DFT results

B1 TiC, (110) in-plane biaxial strain of -0.8%; rVV10; volume 10.2 Å³/atom; vs measured: unstrained TiC (Fm-3m): volume 10.13 Å³/atom (diffraction)
Be (P6₃/mmc); GGA-PBE; resistivity times mean free path, ρλ (along c) 25.64 10⁻¹⁶ Ω m²